Computed values

Compound  Symmetry  System  Functional  Remark  Result  observed
RbVO(SO$_{4}$)$_{2}$  #19  -  r2SCAN shifted to the HSE06 gap  -  E$_{onset}$ (direct absorption, α = 1/μm) 3.22 eV; computed E$_{onset}$ − E$_{g}$ 0.01 eV; E$_{onset}$ (direct absorption, α = 10/μm) 3.62 eV; α$_{dir}$(589 nm) 0.00 per μm; ideal solar conversion efficiency of a 0.5 micron thick PV cell without phonon-assisted absorption 2.6 %  -
Li$_{3}$BrICl  #9  +0.75% biaxial strain in the (100) plane  GGA-PBEsol  -  lowest zone-center optical phonon frequency (negative if imaginary) 34.72 cm^-1; one-third of the trace of the high-frequency dielectric tensor 2.955; static refractive index n(0) averaged over directions 1.719  -
AgNiCo2F8  Cmmm  -  r2SCAN+U  -  hole mass along the a-axis 1.9 mₑ; m$_{h}$* (∥ c) 16 mₑ  -
RaYCuSe$_{3}$  #63  -  r2SCAN+rVV10  -  Ra-site V$_{zz}$ -5.78 ×10²¹ V/m²; EFG asymmetry parameter η at the Ra site 0.89; Y-site V$_{zz}$ 1.43 ×10²¹ V/m²; EFG asymmetry parameter η at the Y site 0.68; Cu-site V$_{zz}$ -0.96 ×10²¹ V/m²; EFG asymmetry parameter η at the Cu site 0.36  -
Sr$_{2}$Cu$_{9}$Al  #65  -  r2SCAN meta-GGA  -  Al quadrupolar coupling magnitude 5.18 MHz; highest nuclear quadrupole resonance frequency of aluminum 1.54 MHz  -
Tc$_{3}$Se$_{4}$I  #14  O-for-I substitution  HSE06 hybrid DFT  further charges may be stable  (0/−1) CTL above the VBM 0.67 eV; (0/−1) CTL below the CBM 0.78 eV  -
Ca$_{2}$Ta$_{2}$O$_{6}$F  #227  -  r2SCAN meta-GGA  -  atomic volume 12.5 Å³ per atom  volume = 12.86 Å³/atom (diffraction)
Sc5Ni4Ag  P4/mmm  -  r2SCAN meta-GGA  -  unscreened plasma frequency 5.68 eV; rms band velocity at the Fermi level 5.27 ×10⁵ m/s; bulk resistivity × electron mean free path 8.32 ×10⁻¹⁶ Ω m²; plasma frequency along the direction where it is lowest 5.50 eV; maximum plasma energy ħω_p 5.76 eV; ρλ product along the best axis 8.32 ×10⁻¹⁶ Ω m²  -